CaF2 (calcium fluoride) (Fm-3m), +3% biaxial strain in the (001) plane by DFT (PBEsol) => cell volume per atom 14 A^3/atom; vs measured: unstrained CaF2 (Fm-3m): volume = 13.59 Å³/atom (diffraction)